Calculated properties

Calculations on orthorhombic ZrSnTe$_{4}$ (Cmc2$_{1}$) with HSE06 + SOC yield an intrinsic a-axis conductivity normalised by the relaxation time τ at 300 K of 0.00011 ×10¹⁸ per Ω m s, an intrinsic a-axis conductivity normalised by the relaxation time τ at 600 K of 0.038 ×10¹⁸ per Ω m s, an intrinsic a-axis conductivity normalised by the relaxation time τ at 900 K of 0.35 ×10¹⁸ per Ω m s, a relaxation-time-normalized electrical conductivity of the undoped crystal parallel to the b axis at 300 K of 5.7e-05 ×10¹⁸ per Ω m s, a relaxation-time-normalized electrical conductivity of the undoped crystal parallel to the b axis at 600 K of 0.019 ×10¹⁸ per Ω m s and a relaxation-time-normalized electrical conductivity of the undoped crystal parallel to the b axis at 900 K of 0.17 ×10¹⁸ per Ω m s. Calculations on K2PbPuCl8 (Pmmm) with r2SCAN+rVV10 yield a formation energy per atom of -2.01 eV per atom. Calculations on electrons in the conduction band of rhombohedral PbZrO$_{3}$ (lead(II) zirconate) (R$\bar{3}$c) with r2SCAN + SOC yield a thermopower at 600 K for a doping level of 1e+18 cm⁻³ of -611 μV/K, a thermopower at 600 K for a doping level of 1e+19 cm⁻³ of -414 μV/K, a thermopower at 600 K for a doping level of 1e+20 cm⁻³ of -227 μV/K and a thermopower at 600 K for a doping level of 1e+21 cm⁻³ of -97 μV/K. With B3LYP, we obtain for trigonal Hg$_{3}$Zn$_{3}$Se$_{4}$Te$_{2}$ (P3m1) (biaxially strained by +2% in the (0001) plane) (remark: doubtful: the k-mesh, or the interpolation on it, may be too coarse) a calculated minimum direct band gap of 0.311 eV. Calculations on A15 vanadium-gallium with BEEF-vdW yield an average volume per atom of 13.8 Å³/atom. Calculations on rhombohedral Ta$_{2}$FeCo$_{3}$ (R$\bar{3}$m) with r2SCAN meta-GGA yield an unscreened Drude plasma frequency ħω_p of 3.19 eV, a lowest plasmon energy ħω_pl of 20.33 eV, a negative of the ratio of the real to the imaginary part of the permittivity at 633 nm of 0.03, a solar-weighted absorptance of an optically thick sample of 37 %, a light transmittance τ$_{v}$ of a 10 nm layer of 16 % and a width of the hyperbolic region of 0.00 eV. Calculations on monoclinic Al$_{2}$Se$_{2}$S (C2/m) with r2SCAN+rVV10 yield an effective mass of electrons along the crystallographic b axis of 0.22 m_0, an effective mass of electrons at an angle of 26° to the normal of the ab plane of 2.4 m_0 and an electron m* at 9° relative to [101] of 4.3 m_0. Calculations on monoclinic AuAsTe (Cm) with r2SCAN+rVV10 yield an Au–As nearest-neighbor distance of 2.55 Å and an As–Te nearest-neighbor distance of 2.63 Å. Calculations on Sn4AsTe2Se (P2/m) with r2SCAN+rVV10 yield a shear modulus of 26.5 GPa, a Young modulus of 68.6 GPa, a Poisson's ratio σ of 0.29, a crystallographic density D$_{x}$ of 6.55 g/cm³, a bulk modulus B of 55.3 GPa and a Ranganathan–Ostoja-Starzewski anisotropy index of 2.0. Calculations on P3N3Cl3F3 (Cmc21) with HSE06 hybrid DFT yield a calculated electronic band gap of 6.94 eV. With HSE06 hybrid DFT, we obtain for monoclinic C$_{13}$H$_{11}$N (Pc) a calculated lowest direct bandgap of 3.08 eV and a calculated fundamental gap including spin–orbit effects of 3.08 eV. With r2SCAN+rVV10, we obtain for the Pt$_{2}$Ge(10$\bar{1}$1)/InGaO$_{3}$(10$\bar{1}$2) interface (remark: this method failed a lab check: work of separation) an ideal work of separation (W$_{sep}$) of 1.72 J m-2. Calculations on a H-site vacancy (V$_{H}$) in triclinic AgC$_{3}$N$_{2}$H$_{6}$S (P$\bar{1}$) (2i site at (0.4, 0.34, 0.5), in equilibrium with the host's decomposition products) with r2SCAN+rVV10 with HSE06 band edges (remark: further charges may be stable) yield a defect formation energy at the valence band maximum (q = +1) of -0.45 eV, a defect formation energy at the valence band maximum (q = 0) of 1.47 eV and a defect formation energy at the valence band maximum (q = -1) of 5.34 eV. With HSE06 + SOC, we obtain for ruarsite (RuAsS) (P21/c) an intrinsic σ/τ along the most conductive axis at 900 K of 0.0013 ×10¹⁸ per Ω m s, an undoped σ/τ along the second-best conducting axis at 900 K of 0.0011 ×10¹⁸ per Ω m s and an electrical conductivity divided by relaxation time (undoped, third-best conducting axis, 900 K) of 0.0011 ×10¹⁸ per Ω m s. Calculations on hexagonal BaSe (barium monoselenide) (P6$_{3}$/mmc) with r2SCANh yield a calculated electronic band gap of 2.58 eV. Experiment gives BaSe (Fm-3m) a band gap of 3.58 eV. With HSE06 hybrid DFT, we obtain for rhombohedral Fr$_{4}$ZnSb$_{2}$ (R$\bar{3}$m) an average volume per atom of 56.1 Å³/atom. Calculations on ZrFeGe2 (P4/nmm) with r2SCAN meta-GGA (remark: metallic, and in good metals electrons carry most of the heat) yield a B/G ratio of 1.59, a compressional wave velocity of 5.65 km s⁻¹, a transverse wave speed c$_{T}$ of 3.31 km s⁻¹, an average elastic wave velocity v$_{m}$ of 3.67 km s⁻¹, a T$_{D}$ of 427 K and a minimum lattice thermal conductivity κ$_{min}$ of 1.0 W/m·K. Calculations on P63/mmc Na3As(0001) on P63mc ZnO(11-20) with r2SCAN+rVV10 with HSE06 band edges yield a valence-band offset (Na$_{3}$As minus ZnO) of 2.32 eV and a conduction-band offset (Na$_{3}$As minus ZnO) of 0.516 eV. With HSE06 hybrid DFT, we obtain for tetragonal Y$_{2}$Ir$_{3}$CuGe$_{4}$ (P$\bar{4}$m2) a calculated electronic band gap of 0.00 eV. Calculations on Ba2InO3Br (P4/nmm) (+2% biaxial strain in the (001) plane) with r2SCAN meta-GGA (remark: without LO-TO splitting) yield a highest-frequency Γ mode without LO–TO splitting of 589 cm^-1. With HISS, we obtain for orthorhombic Y$_{2}$Ga$_{3}$ (Cmcm) a calculated electronic band gap of 0.00 eV. Calculations on PtPdSe4 (P21/c) (+4.5% biaxial strain in the (001) plane) with M06-2X (remark: doubtful) yield a calculated minimum direct band gap of 3.248 eV. Calculations on BeF$_{2}$(10$\bar{1}$0) on an AlF$_{3}$(01$\bar{1}$2) substrate with r2SCAN+rVV10 with HSE06 band edges yield a valence-band offset (BeF$_{2}$ minus AlF$_{3}$) of 0.08 eV and a conduction-band offset (BeF$_{2}$ minus AlF$_{3}$) of 0.40 eV. Calculations on monoclinic Rb$_{3}$La$_{2}$PuTe$_{6}$ (C2/m) with r2SCAN+rVV10 yield a formation energy per atom of -1.65 eV per atom. Calculations on Zr2Ti3Al (P-62c) with r2SCAN meta-GGA yield an abs(C$_{Q}$) for Ti of 24.6 MHz, a highest pure quadrupole resonance frequency of titanium of 5.27 MHz, a V$_{zz}$(Al) of -0.80 ×10²¹ V/m², an asymmetry parameter of the electric field gradient at Al of 0.00, an abs(C$_{Q}$) for Al of 2.82 MHz and a highest pure quadrupole resonance frequency of aluminum of 0.847 MHz. With HSE06 hybrid DFT, we obtain for InAl2PAs2 (Immm) a calculated electronic band gap of 0.00 eV. With r2SCAN meta-GGA, we obtain for triclinic ZnTaO$_{3}$F (P$\bar{1}$) a splitting of the top two valence bands of 0.10 eV. With an estimate of Ce³⁺'s light (PBEsol ΔSCF and a learned potential's force constants, scaled to measurement), we obtain for trigonal Li$_{2}$LaAlO$_{4}$ (P3$_{1}$21) an estimated E$_{em}$ (Ce³⁺, 5d→4f) of 2.68 eV. Calculations on orthorhombic Ho$_{3}$CoO$_{6}$ (Cmc2$_{1}$) with r2SCAN meta-GGA yield a formation energy per atom of -3.24 eV per atom. Calculations on orthorhombic Sc$_{6}$Cu$_{5}$Zn (Cmmm) with r2SCAN meta-GGA yield a formation energy per atom of -0.29 eV per atom. Calculations on orthorhombic MnSbSe$_{2}$Br (Pnma) (300 K) with r2SCAN+rVV10 yield a 50% thermal conductivity accumulation frequency of 31 cm^-1 and a 90% thermal conductivity accumulation frequency of 92 cm^-1. Calculations on Ba4CrNb3O12 (Im-3m) with r2SCAN+U yield a formation energy per atom of -3.14 eV per atom.